{"compound": "PbPaUS6", "space_group": "P-31c", "method": "r2SCAN+rVV10", "shortest U–S distance [angstrom]": 2.61, "shortest Pa–S distance [angstrom]": 2.64, "shortest Pb–S distance [angstrom]": 2.95}
{"compound": "lanthanum monosilicide", "space_group": "Cmcm", "method": "DFT-r2SCAN", "rigidity modulus [GPa]": 44.9, "Young's modulus [GPa]": 110, "Poisson's ratio": 0.22, "density ρ [g/cm^3]": 5.37, "bulk modulus B [GPa]": 64.1, "universal anisotropy": 0.43, "experiment": "LaSi (Pnma): density 5.43 g/cm³ (X-ray)"}
{"compound": "gallium aluminum vanadium oxide Ga2AlVO6", "space_group": "C2/c", "system": "(001) facet, O termination above 2 O, from the bulk band edges", "method": "r2SCAN+U", "E_vac − E_VBM [eV]": 5.98}
{"compound": "ordered Rb0.75K0.25F", "space_group": "Pm-3m", "method": "DFT-r2SCAN", "shortest K–F distance [angstrom]": 2.78, "shortest Rb–F distance [angstrom]": 2.78}
{"compound": "HfNi2Zn intermetallic", "space_group": "P6_3/mmc", "method": "DFT-r2SCAN", "interband ε2 at 0.5 eV": 74, "interband ε2 at 0.75 eV": 47, "interband ε2 at 1 eV": 23, "interband ε2 at 1.25 eV": 23, "interband ε2 at 1.5 eV": 24, "interband ε2 at 2 eV": 16}
{"compound": "FeNi3", "space_group": "P4/mmm", "system": "on the lattice of FePt3", "method": "PBEsol+SOC", "DOS near EF (about ±0.4 eV) [states/eV per atom]": 1.699, "largest local magnetic moment (spin contribution) [μ_B]": 3.282, "maximum on-site orbital magnetic moment (absolute value) [μ_B]": 0.087, "experiment": "unstrained Fe0.25Ni0.75 (Pm-3m): ordered moment 3.1 μB (single crystal, for Fe, 300 K, atomically ordered, neutron scattering)"}
{"compound": "molybdic oxide", "space_group": "Pna2_1", "system": "molybdenum-site tantalum, at the defect's most favorable μ limit", "method": "r2SCAN with HSE06 band edges", "E_form at the VBM (q = 0) [eV]": 2.29, "E_form at the VBM (q = -1) [eV]": 3.21}
{"compound": "VMn3Co4 intermetallic", "space_group": "I4/mmm", "method": "DFT-r2SCAN", "shortest Mn–Co distance [angstrom]": 2.47, "shortest V–Co distance [angstrom]": 2.47}
{"compound": "GeIn2Te", "space_group": "I-42d", "method": "HSE06 with spin–orbit coupling", "intrinsic thermopower at 300 K with a scattering rate proportional to the density of states [uV/K]": -599, "intrinsic thermopower at 600 K with a scattering rate proportional to the density of states [uV/K]": -280, "intrinsic thermopower at 900 K with a scattering rate proportional to the density of states [uV/K]": -178}
{"compound": "FeO10P2V2", "space_group": "P2_1/c", "method": "r2SCAN+U", "elastic tensor component C11 [GPa]": 265, "elastic tensor component C12 [GPa]": 78.2, "elastic tensor component C13 [GPa]": 72.7, "elastic tensor component C22 [GPa]": 179, "elastic tensor component C23 [GPa]": 69.2, "elastic tensor component C33 [GPa]": 103}
{"compound": "gallium trifluoride", "space_group": "Im-3", "method": "r2SCAN shifted to the HSE06 gap", "long-wavelength limit of the optical refractive index n∞": 1.44, "high-frequency dielectric constant": 2.06, "index of refraction at 589 nm": 1.44, "constringence": 99, "direct-transition absorption onset at α = 1 × 10⁴ cm⁻¹ [eV]": 8.06, "theoretical excess of the optical onset over the energy gap [eV]": 0.41, "experiment": "GaF3 (R-3c): refractive index 1.438 (at 589 nm)"}
{"compound": "CF5NS2", "space_group": "P-1", "system": "1 GPa", "method": "MACE-MPA-0+D3(BJ) (machine-learned potential)", "volume [Å³ per atom]": 13.8, "experiment": "CF5NS2 (P-1) at ambient pressure: volume 15.72 Å³/atom (diffraction)"}
{"compound": "BaCa(CO3)2", "space_group": "P21/m", "system": "Ba vacancy, in the growth that favours it most", "method": "r2SCAN with HSE06 band edges", "remark": "further charges may be stable", "formation energy (EF = Eg/2) [eV]": -0.71}
{"compound": "TaPt8", "space_group": "I4/mmm", "system": "-1.6% uniaxial strain along [100]", "method": "PET-OMat-S (machine-learned potential)", "elastic strain energy [meV per atom]": 3.088, "longitudinal stress in uniaxial tension (+) or compression (−) [GPa]": -4.106}
{"compound": "Bi3I2O4Tl", "space_group": "Amm2", "method": "r2SCAN shifted to the HSE06 gap", "theoretical excess of the optical onset over the energy gap [eV]": 0.64, "direct-transition absorption onset at α = 10 × 10⁴ cm⁻¹ [eV]": 3.17, "α_direct at λ = 589 nm [per μm]": 0.00, "η_max of an ideal 0.5 μm thick solar cell (direct transitions only) [%]": 3.5}
{"compound": "EuSe2", "space_group": "I4/mcm", "method": "r2SCAN+D3", "net magnetic moment μ [μ_B/atom]": 2.33, "experiment": "saturation moment per atom 2.333 μB (tetragonal, single crystal, in a saturating field, 2 K, isothermal magnetisation)"}
{"compound": "barium gadolinium oxide BaGdO3", "space_group": "Imma", "method": "DFT-r2SCAN", "mean Gd spin moment together with the spin it induces in its surroundings [μ_B]": 5.99}
{"compound": "LiHP2O6", "space_group": "C2/c", "method": "r2SCAN shifted to the HSE06 gap", "direct-transition absorption onset at α = 1 × 10⁴ cm⁻¹ [eV]": 8.40, "theoretical excess of the optical onset over the energy gap [eV]": 0.65, "direct-transition absorption onset at α = 10 × 10⁴ cm⁻¹ [eV]": 9.55, "α_direct at λ = 589 nm [per μm]": 0.00, "η_max of an ideal 0.5 μm thick solar cell (direct transitions only) [%]": 0.0}
{"compound": "SrCa6Ni2 intermetallic", "space_group": "Immm", "method": "DFT-r2SCAN", "E_form [eV per atom]": 0.05}
{"compound": "Fe6CoAl intermetallic", "space_group": "R-3m", "method": "r2SCAN, with independent particles", "thin-film extinction coefficient (k) at λ = 365 nm": 2.82, "index of refraction of the film at 365 nm": 2.53}
{"compound": "vanadium silver gallium carbide V4AgGaC2", "space_group": "P-6m2", "method": "PBEsol+DMFT", "maximum PM-phase persistent d-shell moment [μ_B]": 0.156, "maximum short-time (τ = 0) d-shell moment [μ_B]": 1.812}
{"compound": "V2B3", "space_group": "Cmcm", "method": "SOGGA", "E_form [eV per atom]": -0.89, "experiment": "formation enthalpy -82.5 kcal/mol (298 K)"}
{"compound": "CuAg3Au2 intermetallic", "space_group": "C2/m", "method": "DFT-r2SCAN", "net magnetic moment μ [μ_B/atom]": 0.00}
{"compound": "CaFe4O16P4", "space_group": "P1", "method": "r2SCAN+U", "energy separation to the next valence band of the same spin [eV]": 1.59, "energy offset to the valence-band maximum of the other spin channel [eV]": 0.14}
{"compound": "AgO4SeTl", "space_group": "I-4", "method": "DFT-r2SCAN", "mean net atomic charge of Tl from Bader analysis [e]": 0.81, "mean net atomic charge of Ag from Bader analysis [e]": 0.72, "mean net atomic charge of Se from Bader analysis [e]": 2.90, "mean net atomic charge of O from Bader analysis [e]": -1.11}
{"compound": "La2YAg2", "space_group": "P21/m", "method": "DFT-r2SCAN", "Vzz at the Y nucleus [×10²¹ V/m²]": 5.42, "yttrium electric field gradient (EFG) asymmetry parameter": 0.30}
{"compound": "LiRh2Al intermetallic", "space_group": "Fm-3m", "system": "(210) facet", "method": "DFT-r2SCAN", "work function Φ [eV]": 3.99}
{"compound": "Ti2Ni intermetallic", "space_group": "I4/mcm", "system": "(101) facet, thickness t = 13.2 Å", "method": "BEEF-vdW", "remark": "doubtful: it includes the strain energy of another functional's geometry", "specific surface energy [J m⁻²]": 2.00}
{"compound": "bismuth gallium oxide BiGaO3", "space_group": "C2/c", "method": "DFT-HSE06", "theoretical smallest valence-to-conduction band separation at the same k-point [eV]": 4.00}
{"compound": "Y2ZnGe2", "space_group": "C2/m", "method": "DFT-r2SCAN", "net magnetic moment μ [μ_B/atom]": 0.00}
{"compound": "ZnBe3O4", "space_group": "I-42m", "method": "DD-r2SCANH with spin-orbit coupling", "Eg^dir − Eg (DD-r2SCANH) [eV]": 0.00}
{"compound": "perovskite calcium zirconium sulfide", "space_group": "Pnma", "system": "T/K = 600", "method": "DFT-r2SCAN", "lattice thermal conductivity along the a axis [W/mK]": 1.3, "lattice thermal conductivity κl in the b direction [W/mK]": 1.3, "c-axis phonon thermal conductivity kph [W/mK]": 1.2}